DFT results

- InAlMoO6 (P321): r²SCAN+U density 5.69 g/cm³
- Lu2PBi (R-3m): revPBE density of states within about 0.4 eV of the Fermi level 0.323 states/eV per atom
- InAlP2 (P3m1), -0.8% (0001) biaxial strain: HSE06@PBE computed band gap 2.10 eV; vs measured: Al0.5In0.5P (alloy, F-43m): smallest direct gap = 2.69 eV (film, 5 K)
- ScRhAs (Pnma): DFT-r2SCAN formation energy -1.21 eV per atom
- Na2Te (Fm-3m), at 2 GPa: GW (G0W0@LDA) computed smallest direct gap 3.619 eV
- mercury(II) orthoborate (R-3c): PBE0 computed band gap 5.25 eV
- CsBaP7 (P21/m): r²SCAN+rVV10 magnetic moment 0.00 μB per atom
- Al2PN (R3m): DFT-PBEsol volume 15.0 Å³ per atom
- TiNiPd2 (P4/mmm): DFT-r2SCAN formation energy -0.54 eV per atom
- W2MoCrN4 (P-3m1), +1.5% [11-20] uniaxial strain: DFT-r2SCAN (remark: doubtful) computed band gap 0.00 eV
- scandium orthotantalate (Cmmm): DFT-PBEsol mean electronic relative permittivity 5.354, long-wavelength refractive index (mean over directions) 2.314
- cubic trilithium antimonide, -2.25% [111] uniaxial strain: DFT-r2SCAN lattice constant a 6.484 Å, density 3.475 g/cm³, mean distance to the nearest neighbour 2.765 Å, shortest distance from Sb to its first shell of neighbours 2.764 Å, longest distance from Sb to its first shell of neighbours 2.822 Å, mean transverse strain 0.033 %; vs measured: unstrained Li3Sb (Fm-3m): a = 6.594 Å (powder X-ray diffraction); unstrained Li3Sb (β, Fm-3m): density = 3.34 g/cm³ (X-ray density)
- LaPtH3 (Cmcm): r²SCAN+rVV10 spin polarisation of the current, negative for the minority spin 0.0 %, root-mean-square Fermi velocity 5.28 10⁵ m/s, lowest plasma frequency of any direction 2.42 eV, resistivity times mean free path 13.1 10⁻¹⁶ Ω m², resistivity times mean free path, along the best axis 9.1 10⁻¹⁶ Ω m², resistivity times mean free path, along the worst axis 39.4 10⁻¹⁶ Ω m²
- Ag2Ga2TeSe3 (C2): HSE06+D3 magnetic moment 0.00 μB per atom
- FeVMoO7 (Cc): r²SCAN+U density 2.74 g/cm³, energy above competing phases 39 meV/atom
- Ag2CuTi (P3m1): DFT-PBEsol elastic constant C13 88.92 GPa, elastic constant C33 206.9 GPa, elastic constant C44 31.59 GPa, Drude plasma energy (mean over directions) 4.910 eV, Drude plasma energy (in the basal plane) 5.622 eV, Drude plasma energy (along c) 3.019 eV